Calculated properties

According to GGA-PBEsol, Mg<sub>2</sub>CdO<sub>3</sub> (space group No. 164) (remark: without LO-TO splitting) has a highest zone-center phonon of 579 cm-1. According to r²SCAN+rVV10, BaHgSnS<sub>4</sub> (space group No. 40) (remark: without LO-TO splitting) has a highest zone-center phonon of 383 cm-1. According to PET-MAD-S 1.6 (machine-learned potential), Hf<sub>4</sub>PdPt<sub>3</sub>Ge<sub>4</sub> (space group No. 215) (using the Ti<sub>4</sub>PdPt<sub>3</sub>Ge<sub>4</sub> cell parameters) (remark: without LO-TO splitting) has a highest zone-center phonon of 255 cm-1. According to GGA-PBEsol, Pd<sub>7</sub>Ni (space group No. 225) (remark: without LO-TO splitting) has a highest zone-center phonon of 253 cm-1. At the r²SCAN+D3(BJ) level, NaAlP<sub>2</sub>Se<sub>3</sub>S<sub>3</sub> (space group No. 1) (remark: without LO-TO splitting) shows a highest zone-center phonon of 550 cm-1. At the rVV10 level, PdNO<sub>2</sub>F<sub>6</sub> (space group No. 65) (pressure: 1.5 GPa) (remark: without LO-TO splitting) shows a highest zone-center phonon of 2312 cm-1. According to r²SCAN, KMg<sub>4</sub>Sb<sub>3</sub> (space group No. 166) (+1% (0001) biaxial strain) (remark: without LO-TO splitting) has a highest zone-center phonon of 309 cm-1. According to r²SCAN+rVV10, NaAlI4 (space group Pnma) (remark: without LO-TO splitting) has a highest zone-center phonon of 366 cm-1. At the r²SCAN level, AuOF (space group No. 148) (remark: without LO-TO splitting) shows a highest zone-center phonon of 677 cm-1. At the GGA-PBEsol level, Zr<sub>2</sub>CAs (space group No. 160) (remark: without LO-TO splitting) shows a highest zone-center phonon of 521 cm-1. According to r²SCAN, Zr<sub>2</sub>TiAg (space group No. 123) (remark: without LO-TO splitting) has a highest zone-center phonon of 242 cm-1. According to Stillinger-Weber (force field), CdZn<sub>4</sub>SeTe<sub>4</sub> (space group No. 160) (+1.2% (10-10) biaxial strain) (remark: without LO-TO splitting) has a highest zone-center phonon of 298 cm-1. At the r²SCAN level, CoPd7 (space group Fm-3m) (remark: without LO-TO splitting) shows a highest zone-center phonon of 239 cm-1. According to r²SCAN+rVV10, SrLaAuTe2S (space group Cmcm) (remark: has imaginary modes; without LO-TO splitting) has a highest zone-center phonon of 240 cm-1. According to LDA, olivine LiNiPO<sub>4</sub> (remark: without LO-TO splitting) has a highest zone-center phonon of 1097 cm-1. According to PET-OMat-S (machine-learned potential), NbIrZn (space group No. 189) (remark: without LO-TO splitting) has a highest zone-center phonon of 237 cm-1. At the MACE-MPA-0 (machine-learned potential) level, Au<sub>2</sub>CdSiSe<sub>3</sub>Te (space group No. 8) (remark: without LO-TO splitting) shows a highest zone-center phonon of 349 cm-1. At the GGA-PBEsol level, ScAlN<sub>2</sub> (space group No. 160) (remark: without LO-TO splitting) shows a highest zone-center phonon of 762 cm-1. At the GGA-PBEsol level, PtPdSi<sub>4</sub> (space group No. 123) (pressure: 5 GPa) (remark: without LO-TO splitting) shows a highest zone-center phonon of 402 cm-1. According to r²SCAN+rVV10, trigonal Ti2SSeTe2 (space group P3m1) (remark: without LO-TO splitting) has a highest zone-center phonon of 341 cm-1. At the GGA-PBEsol level, Hg5S4Te (space group I-4m2) (on the lattice of Cd5S4Te) (remark: without LO-TO splitting) shows a highest zone-center phonon of 267 cm-1. According to MACE-MPA-0 (machine-learned potential), Mn<sub>4</sub>Al<sub>3</sub>Si (space group No. 123) (+2.25% (001) biaxial strain) (remark: without LO-TO splitting) has a highest zone-center phonon of 271 cm-1. According to MACE-MPA-0 (machine-learned potential), In<sub>4</sub>AlN<sub>4</sub>As (space group No. 119) (remark: without LO-TO splitting) has a highest zone-center phonon of 585 cm-1. In experiments on BP (F-43m), the highest zone-centre phonon is 794 cm⁻¹ (zinc blende, 300 K, Raman scattering). According to r²SCAN, zinc blende BP (remark: without LO-TO splitting) has a highest zone-center phonon of 818 cm-1. According to r²SCAN, Mg2ZnBN3 (space group P63/mmc) (remark: without LO-TO splitting) has a highest zone-center phonon of 1868 cm-1. At the HSE level, Hf2Co (space group I4/mcm) (remark: without LO-TO splitting) shows a highest zone-center phonon of 227 cm-1. At the GGA-PBEsol level, Sc4Rh3Cu (space group P4/mmm) (remark: without LO-TO splitting) shows a highest zone-center phonon of 314 cm-1. According to r²SCAN, AgAlF<sub>5</sub> (space group No. 71) (remark: has imaginary modes; without LO-TO splitting) has a highest zone-center phonon of 611 cm-1. At the GGA-PBEsol level, Ba2SrPbPt2O6 (space group Cm) (remark: without LO-TO splitting) shows a highest zone-center phonon of 607 cm-1. At the GGA-PBEsol level, Mg<sub>5</sub>AgIn<sub>4</sub> (space group No. 123) (remark: without LO-TO splitting) shows a highest zone-center phonon of 221 cm-1. At the BEEF-vdW level, RbCl<sub>2</sub>F (space group No. 123) (+1% uniaxial deformation along [100]) (remark: without LO-TO splitting) shows a highest zone-center phonon of 421 cm-1. According to r²SCAN+U, Ni<sub>6</sub>PdO<sub>8</sub> (space group No. 225) (remark: without LO-TO splitting) has a highest zone-center phonon of 582 cm-1.